{"compound": "mercury dichloride", "space_group": "#166", "method": "HSE06 hybrid DFT", "computed smallest direct gap [eV]": 3.46, "measured": "HgCl2 (Pnma): band gap = 4.4 eV"}
{"compound": "scheelite SrWO4", "space_group": "I41/a", "method": "HSE06 hybrid DFT", "computed smallest direct gap [eV]": 6.06}
{"compound": "BCN", "space_group": "#44", "method": "HSE06 hybrid DFT", "computed smallest direct gap [eV]": 1.22}
{"compound": "LiCoGaH5", "space_group": "P4/nmm", "method": "HSE06 hybrid DFT", "computed smallest direct gap [eV]": 0.12}
{"compound": "Li4BeP2", "space_group": "R3m", "method": "HSE06 hybrid DFT", "computed smallest direct gap [eV]": 2.79, "mass density [g/cm3]": 1.82}
{"compound": "Zn2BeTe3", "space_group": "Imm2", "method": "HSE06 hybrid DFT", "computed smallest direct gap [eV]": 2.78, "mass density [g/cm3]": 5.43, "decomposition energy ΔEd (compound minus competing phases) [meV per atom]": 15}
{"compound": "LiMgVO4", "space_group": "#63", "method": "GGA-PBE", "computed smallest direct gap [eV]": 3.56, "measured": "band gap = 3.43 eV (powder, UV-Vis diffuse reflectance)"}
{"compound": "RbLaSe2", "space_group": "#166", "method": "r2SCAN+rVV10", "computed smallest direct gap [eV]": 2.90}
{"compound": "orthorhombic Ca2Si", "space_group": "Pnma", "method": "HSE06 hybrid DFT", "computed smallest direct gap [eV]": 0.73, "mass density [g/cm3]": 2.16, "decomposition energy ΔEd (compound minus competing phases) [meV per atom]": -37, "measured": "band gap = 0.9 eV (298 K, from conductivity slope or optical absorption edge, not stated which), density = 2.17 g/cm³ (PbCl2 type)"}
{"compound": "Ga2Te2Se", "space_group": "#44", "method": "HSE06+D3", "computed smallest direct gap [eV]": 1.89, "mass density [g/cm3]": 5.63, "decomposition energy ΔEd (compound minus competing phases) [meV per atom]": 15, "measured": "Ga2Te2Se (defect zincblende, vacancies without long-range order, F-43m): band gap = 1.27 eV (optical transmission and reflectance)"}
{"compound": "BiAl3O6", "space_group": "#147", "method": "r2SCAN+rVV10", "computed smallest direct gap [eV]": 3.61}
{"compound": "Tl2(C3H6)(B12H12)", "space_group": "#146", "method": "HSE06 hybrid DFT", "computed smallest direct gap [eV]": 5.80}
{"compound": "CAS2", "space_group": "#165", "method": "PBE0", "computed smallest direct gap [eV]": 7.39, "mass density [g/cm3]": 2.76, "measured": "CaAl2Si2O8 (anorthite, P-1): density = 2.76 g/cm³ (298 K, X-ray)"}
{"compound": "lautite (CuAsS)", "method": "HSE06 hybrid DFT", "computed smallest direct gap [eV]": 0.95}
{"compound": "ordered Cs0.75Li0.25Ge", "space_group": "#63", "method": "HSE06 hybrid DFT", "computed smallest direct gap [eV]": 1.41}
{"compound": "Ac2NiTiO6", "space_group": "#148", "method": "HSE06 hybrid DFT", "computed smallest direct gap [eV]": 4.59}